Simulation summary

1. Y₂CrO₅ (Pnma): r2SCAN+U total magnetic moment per atom 0.00 μ_B/atom
2. Ti₃FeC (Cmcm): r²SCAN mass density 5.22 g/cm3
3. Tm₂ZnS₄ (Pnma): revPBE cell volume per atom 24.0 Å³ per atom; vs experimental value: volume 23.21 Å³/atom (diffraction)
4. CuAsO₄ (C2/c): r2SCAN+U total magnetic moment per atom 0.00 μ_B/atom
5. Li₅Fe₅Ti₂O₁₂ (C2): r2SCAN+U mean Bader atomic volume of lithium 3.0 Å3, mean Bader atomic volume of iron 8.8 Å3, mean Bader atomic volume of titanium 6.7 Å3, mean Bader atomic volume of oxygen 12.8 Å3
6. Sc₂V₄Fe₃C₃ (C2/c): r²SCAN total magnetic moment per atom 0.00 μ_B/atom
7. YRuB2 (Pnma): r²SCAN per-atom electron population of the occupied Y(4d) states 2.0, normalized first moment of the occupied Y 4d projected density of states about EF -2.76 eV, per-atom electron population of the occupied Ru(4d) states 7.1, normalized first moment of the occupied Ru 4d projected density of states about EF -2.76 eV, per-atom electron population of the occupied B(2p) states 2.5, normalized first moment of the occupied B 2p projected density of states about EF -3.89 eV
8. double perovskite Ba₂ZnMoO₆(111) surface, terminated by a half layer of Zn over BaO₃, from the bulk band edges: HSE06 surface electron affinity (EA) 1.87 eV
9. titanium trisulfide (P2₁/m): LAK calculated band gap 0.67 eV; vs experimental value: band gap 1.3 eV
10. Sn₂Sc₂S₅ (P3̄m1): SOGGA calculated band gap 0.00 eV
11. CuGaSeS (I2₁2₁2₁), As-for-S substitution: r2SCAN, against HSE06's band edges acceptor CTL w.r.t. VBM 0.23 eV, min(ET − EV, EC − ET) for the deepest defect level 0.23 eV
12. SnSe monolayer/Ga(010) interface: r2SCAN+rVV10 (remark: the sheet didn't stay whole) ideal work of separation (unrelaxed) 0.933 J/m2, interlayer spacing at the contact 2.56 Å, work function Φ of the contact 4.76 eV, ΔE_vac on adding the sheet -0.657 eV
13. ZrTa4Mo5 (P4/mmm): r²SCAN width of the photon-energy range with hyperbolic dispersion 0.00 eV, average imaginary part of the interband relative permittivity (800–2500 nm) 35
14. Ca₃EuBr₈ (R3̄m): r2SCAN+rVV10 shortest Ca–Br distance 2.91 Å, shortest Eu–Br distance 2.99 Å
15. Mg₄Te₃S (Pmn2₁), antisite Te on the S sublattice: r2SCAN+rVV10 with HSE06 band edges N_unpaired (q = +1) 1, N_unpaired (q = 0) 0.00
16. BaCaSi₂ (Pmc2₁): r²SCAN abs. cross section per particle volume (small sphere in water, 400–700 nm) 12 μm²/μm³, abs. cross section per particle volume (small sphere in water, 700–1350 nm) 5.3 μm²/μm³
17. calcium hydroxide (P3̄m1): r2SCAN0 modulus of elasticity in shear (isotropic) 22.6 GPa, Young's modulus (isotropic average) 56.3 GPa, Poisson coefficient ν in the isotropic approximation 0.245, elastic modulus C11 112 GPa, elastic modulus C12 35.4 GPa, elastic modulus C13 10.5 GPa; vs experimental value: shear modulus 20.9 GPa (single crystal, Brillouin scattering), Young's modulus 51.4 GPa (single crystal, Brillouin scattering), Poisson's ratio 0.23 (single crystal, Brillouin scattering), C11 99.28 GPa (portlandite), C12 32 GPa (portlandite, single crystal, Brillouin spectroscopy), C13 8.4 GPa (single crystal, Brillouin scattering)
18. Mn₂CrSe₄ (P1̄): r²SCAN total magnetic moment per atom 0.00 μ_B/atom
19. Ag₂Cu₂O₃ (I4₁/amd), temperature: 600 K: r²SCAN intragrain lattice thermal conductivity along a for a grain size of 100 nm 2.6 W/(m·K), single-grain lattice thermal conductivity κl (b axis, 100 nm grain) 2.6 W/(m·K), lattice thermal conductivity κL of an individual 100 nm crystallite along the c axis 2.1 W/(m·K)
20. InVF₆ (Fm3̄m): r2SCAN+U μ_0M_s 0.18 T
21. CaMgZnSi₂ (I4̄m2): r²SCAN cell volume per atom 19.5 Å³ per atom
22. Sr₂AgAu₃Ga₄ (P4̄m2): r²SCAN per-atom electron population of the occupied Ag(4d) states 9.8, normalized first moment of the occupied Ag 4d projected density of states about EF -5.26 eV, per-atom electron population of the occupied Au(5d) states 9.6, normalized first moment of the occupied Au 5d projected density of states about EF -5.09 eV, per-atom electron population of the occupied Ga(4s) states 1.4, normalized first moment of the occupied Ga 4s projected density of states about EF -6.29 eV
23. Cu3SnBr2F6 (C2/m): r²SCAN μ_0M_s 0.052 T, spin polarisation P(EF) -100 %
24. Sc3Pd2Si4 (C2/m): r²SCAN (remark: metallic, and in good metals electrons carry most of the heat) K/μ 2.10, compressional wave velocity 6.36 km s⁻¹, shear sound velocity 3.43 km s⁻¹, average acoustic velocity 3.83 km s⁻¹, ΘD 446 K, minimum phonon thermal conductivity 1.1 W/(m·K)